Computed values

formula & space group & functional & result & measured \\
\hline
Sb4Se3 & R-3m & r2SCAN+rVV10 & ΔE_hull 22 meV atom⁻¹; cohesive energy 2.94 eV/atom; N(EF) 0.07 per eV per atom; bare Sommerfeld coefficient 1.12 mJ/(mol K²); density ρ 6.04 g cm⁻³; energy of formation including the spin-orbit interaction -0.178 eV/atom & - \\
Cu2NiMg & P4/mmm & r²SCAN & ΔE_hull 53 meV atom⁻¹; cohesive energy 3.60 eV/atom; N(EF) 0.23 per eV per atom; bare Sommerfeld coefficient 2.16 mJ/(mol K²); density ρ 7.06 g cm⁻³ & - \\
Zn2Ag3Mg2 & C2/m & r²SCAN & ΔE_hull 25 meV atom⁻¹; cohesive energy 2.27 eV/atom; N(EF) 0.27 per eV per atom; bare Sommerfeld coefficient 4.41 mJ/(mol K²); density ρ 7.14 g cm⁻³ & - \\
Mo8WV3 & Immm & r²SCAN & ΔE_hull 0.0 meV atom⁻¹; cohesive energy 5.69 eV/atom; N(EF) 0.54 per eV per atom; bare Sommerfeld coefficient 15.1 mJ/(mol K²); density ρ 10.17 g cm⁻³; energy of formation including the spin-orbit interaction -0.106 eV/atom & - \\
PtW & Pmma & r²SCAN & ΔE_hull 18 meV atom⁻¹; cohesive energy 7.07 eV/atom; N(EF) 0.60 per eV per atom; bare Sommerfeld coefficient 2.80 mJ/(mol K²); density ρ 20.63 g cm⁻³; energy of formation including the spin-orbit interaction -0.225 eV/atom & - \\
Y8Rh3Pt2 & Cmmm & r²SCAN & ΔE_hull 55 meV atom⁻¹; cohesive energy 5.50 eV/atom; N(EF) 0.84 per eV per atom; bare Sommerfeld coefficient 25.9 mJ/(mol K²); density ρ 7.30 g cm⁻³; energy of formation including the spin-orbit interaction -0.839 eV/atom & - \\
K3PoS2 & P-62m & r2SCAN+rVV10 & ΔE_hull 58 meV atom⁻¹; cohesive energy 2.88 eV/atom; N(EF) 0.24 per eV per atom; bare Sommerfeld coefficient 3.36 mJ/(mol K²); density ρ 3.04 g cm⁻³; energy of formation including the spin-orbit interaction -0.960 eV/atom & - \\
Pd2IrTa & Amm2 & r²SCAN & ΔE_hull 50 meV atom⁻¹; cohesive energy 6.34 eV/atom; N(EF) 0.33 per eV per atom; bare Sommerfeld coefficient 3.16 mJ/(mol K²); density ρ 16.16 g cm⁻³; energy of formation including the spin-orbit interaction -0.523 eV/atom & - \\
PtNi4Co4 & I4/mmm & r²SCAN & ΔE_hull 19 meV atom⁻¹; cohesive energy 4.84 eV/atom; N(EF) 0.79 per eV per atom; bare Sommerfeld coefficient 16.74 mJ/(mol K²); density ρ 10.97 g cm⁻³; energy of formation including the spin-orbit interaction -0.042 eV/atom & - \\
Sn2AsTe & P-3m1 & r2SCAN+rVV10 & ΔE_hull 45 meV atom⁻¹; cohesive energy 3.27 eV/atom; N(EF) 0.49 per eV per atom; bare Sommerfeld coefficient 4.60 mJ/(mol K²); density ρ 6.72 g cm⁻³; energy of formation including the spin-orbit interaction -0.136 eV/atom & - \\
Rh3Ba2 & Fdd2 & r²SCAN & ΔE_hull 37 meV atom⁻¹; cohesive energy 4.24 eV/atom; N(EF) 0.91 per eV per atom; bare Sommerfeld coefficient 10.75 mJ/(mol K²); density ρ 7.92 g cm⁻³ & - \\
Mg4YSr & F-43m & r²SCAN & ΔE_hull 31 meV atom⁻¹; cohesive energy 2.20 eV/atom; N(EF) 0.64 per eV per atom; bare Sommerfeld coefficient 9.06 mJ/(mol K²); density ρ 2.67 g cm⁻³ & - \\
YAg2Ga2 & P4/nmm & r²SCAN & ΔE_hull 115 meV atom⁻¹; cohesive energy 3.46 eV/atom; N(EF) 0.47 per eV per atom; bare Sommerfeld coefficient 5.50 mJ/(mol K²); density ρ 7.50 g cm⁻³ & - \\
Zn5Cu6 & Immm & r²SCAN & ΔE_hull 85 meV atom⁻¹; cohesive energy 2.81 eV/atom; N(EF) 0.24 per eV per atom; bare Sommerfeld coefficient 6.2 mJ/(mol K²); density ρ 8.36 g cm⁻³ & - \\
ZnAg2Ba4 & I4/mmm & r²SCAN & ΔE_hull 63 meV atom⁻¹; cohesive energy 2.35 eV/atom; N(EF) 1.05 per eV per atom; bare Sommerfeld coefficient 17.29 mJ/(mol K²); density ρ 5.10 g cm⁻³ & - \\
Mn2Hf & R-3m & r²SCAN & ΔE_hull 40 meV atom⁻¹; cohesive energy 4.42 eV/atom; N(EF) 0.63 per eV per atom; bare Sommerfeld coefficient 4.47 mJ/(mol K²); density ρ 10.26 g cm⁻³; energy of formation including the spin-orbit interaction -0.156 eV/atom & Mn2Hf (P63/mmc): formation enthalpy -60.9 kJ/mol (powder, high-temperature direct synthesis calorimetry) \\
PdIrV2 & Pmmn & r²SCAN & ΔE_hull 84 meV atom⁻¹; cohesive energy 5.54 eV/atom; N(EF) 0.67 per eV per atom; bare Sommerfeld coefficient 6.28 mJ/(mol K²); density ρ 11.87 g cm⁻³; energy of formation including the spin-orbit interaction -0.401 eV/atom & - \\
NiCr3B2 & Fmm2 & r²SCAN & ΔE_hull 109 meV atom⁻¹; cohesive energy 4.77 eV/atom; N(EF) 0.42 per eV per atom; bare Sommerfeld coefficient 6.00 mJ/(mol K²); density ρ 7.07 g cm⁻³ & - \\
GaMn4V3 & Pmmm & r²SCAN & ΔE_hull 4 meV atom⁻¹; cohesive energy 3.99 eV/atom; N(EF) 0.41 per eV per atom; bare Sommerfeld coefficient 7.68 mJ/(mol K²); density ρ 6.76 g cm⁻³ & - \\
Pa3Sc3LiS8 & R-3m & r²SCAN & ΔE_hull 34 meV atom⁻¹; cohesive energy 5.71 eV/atom; N(EF) 0.23 per eV per atom; bare Sommerfeld coefficient 8.2 mJ/(mol K²); density ρ 5.90 g cm⁻³; energy of formation including the spin-orbit interaction -1.950 eV/atom & - \\
Al2Ga2Yb & I4/mmm & r²SCAN & ΔE_hull 0.0 meV atom⁻¹; cohesive energy 3.41 eV/atom; N(EF) 0.32 per eV per atom; bare Sommerfeld coefficient 3.70 mJ/(mol K²); density ρ 6.39 g cm⁻³; energy of formation including the spin-orbit interaction -0.431 eV/atom & - \\
Pd12La & I4/mmm & r²SCAN & ΔE_hull 27 meV atom⁻¹; cohesive energy 4.33 eV/atom; N(EF) 1.31 per eV per atom; bare Sommerfeld coefficient 40.0 mJ/(mol K²); density ρ 10.91 g cm⁻³ & - \\
CePd5Ge3 & Pnma & r²SCAN & ΔE_hull 0.0 meV atom⁻¹; cohesive energy 4.73 eV/atom; N(EF) 0.42 per eV per atom; bare Sommerfeld coefficient 8.91 mJ/(mol K²); density ρ 9.61 g cm⁻³ & - \\
Au3CuY3 & Imm2 & r²SCAN & ΔE_hull 58 meV atom⁻¹; cohesive energy 4.56 eV/atom; N(EF) 0.61 per eV per atom; bare Sommerfeld coefficient 10.01 mJ/(mol K²); density ρ 9.74 g cm⁻³; energy of formation including the spin-orbit interaction -0.802 eV/atom & - \\
Ni4Pt2Ge & P1 & r²SCAN & ΔE_hull 86 meV atom⁻¹; cohesive energy 4.96 eV/atom; N(EF) 0.94 per eV per atom; bare Sommerfeld coefficient 15.61 mJ/(mol K²); density ρ 13.21 g cm⁻³; energy of formation including the spin-orbit interaction -0.119 eV/atom & - \\
Cd3LiRb4F12 & Im-3m & r²SCAN & ΔE_hull 14 meV atom⁻¹; cohesive energy 3.56 eV/atom; N(EF) 0.28 per eV per atom; bare Sommerfeld coefficient 13.0 mJ/(mol K²); density ρ 4.68 g cm⁻³ & - \\
Ca2Zn3 & Cmcm & r²SCAN & ΔE_hull 21 meV atom⁻¹; cohesive energy 1.99 eV/atom; N(EF) 0.68 per eV per atom; bare Sommerfeld coefficient 8.00 mJ/(mol K²); density ρ 3.92 g cm⁻³ & - \\
Ga2IrRuSr & I-4m2 & r²SCAN & ΔE_hull 64 meV atom⁻¹; cohesive energy 4.63 eV/atom; N(EF) 0.56 per eV per atom; bare Sommerfeld coefficient 6.60 mJ/(mol K²); density ρ 9.00 g cm⁻³; energy of formation including the spin-orbit interaction -0.447 eV/atom & - \\
Al3MgCa2 & R-3m & r²SCAN & ΔE_hull 25 meV atom⁻¹; cohesive energy 3.06 eV/atom; N(EF) 0.49 per eV per atom; bare Sommerfeld coefficient 6.90 mJ/(mol K²); density ρ 2.27 g cm⁻³ & - \\
Zn2Cu3Ni3 & Pmmm & r²SCAN & ΔE_hull 14 meV atom⁻¹; cohesive energy 3.69 eV/atom; N(EF) 0.39 per eV per atom; bare Sommerfeld coefficient 7.28 mJ/(mol K²); density ρ 9.09 g cm⁻³ & - \\
Ti13Si3 & Pmm2 & r²SCAN & ΔE_hull 77 meV atom⁻¹; cohesive energy 5.01 eV/atom; N(EF) 0.68 per eV per atom; bare Sommerfeld coefficient 25.4 mJ/(mol K²); density ρ 4.59 g cm⁻³ & - \\
CoHfB4 & Pbam & r²SCAN & ΔE_hull 20 meV atom⁻¹; cohesive energy 6.59 eV/atom; N(EF) 0.30 per eV per atom; bare Sommerfeld coefficient 4.26 mJ/(mol K²); density ρ 9.08 g cm⁻³; energy of formation including the spin-orbit interaction -0.609 eV/atom & - \\